Simulation summary

Crystal & Symmetry & Case & Theory & Remark & Result & lab value \\
\hline
tetragonal Ba4Sb2O & No. 107 & - & r2SCAN+rVV10 & - & V/N 36 Å^3/atom & Ba4Sb2O (I4/mmm): volume = 33.55 Å³/atom (diffraction) \\
orthorhombic BaU2Te6 & No. 71 & - & DFT-PBE & - & magnetic moment per atom 0.0 μB/atom & - \\
orthorhombic EuMgSi & No. 62 & - & DFT-r2SCAN & - & V/N 24 Å^3/atom & - \\
tetragonal MgZn2S2Se & No. 119 & - & PET-OMat-S (machine-learned potential) & - & min. optical phonon freq. at Γ (imag. as negative) 70.82 cm⁻¹; mean phonon thermal conductivity κph at a temperature of 300 K 11.18 W/mK; lattice contribution to the thermal conductivity normal to the c axis at 300 K 12.38 W/mK; mean κ_lat of the monoisotopic crystal at T = 300 K 11.54 W/mK & - \\
tetragonal WSi2 & I4/mmm & - & DFT-PBE & - & V/N 14 Å^3/atom & volume = 13.48 Å³/atom (diffraction) \\
Nb2Mo & P-3m1 & - & DFT-r2SCAN & - & min. optical phonon freq. at Γ (imag. as negative) 171.8 cm⁻¹; ab-plane electron-phonon resistivity at 300 K 8.998 μΩ·cm; phonon-limited resistivity along the c axis at 300 K 9.091 μΩ·cm; electron-phonon coupling constant λ 0.560; mean free path of electrons at 300 K 6.967 nm & - \\
CdSe & Fm-3m & - & DFT-HSE06 & - & calculated direct gap Eg^dir 1.91 eV & CdSe (α, P63mc): band gap = 1.74 eV (298 K) \\
2H-silver gallium oxide & - & - & optB88-vdW & doubtful & mh* (harmonic average over directions) 1.343 m0 & - \\
K3SbSeS3 & R3c & - & r2SCAN+rVV10 & - & V/N 29 Å^3/atom & - \\
Cu3Au-type PdCu3 & - & (001) plane strained biaxially by -0.8% & DFT-r2SCAN & - & V/N 12 Å^3/atom & unstrained PdCu3 (Pm-3m): volume = 12.56 Å³/atom (diffraction) \\
K2Nb2Si3O12 & P-6 & - & r2SCAN, of the electrons alone, at long wavelengths & - & real part of the refractive index 1.674; birefringence Δn 0.251 & - \\
rhombohedral SnCN2 & No. 166 & - & DFT (LDA) & - & V/N 15 Å^3/atom & - \\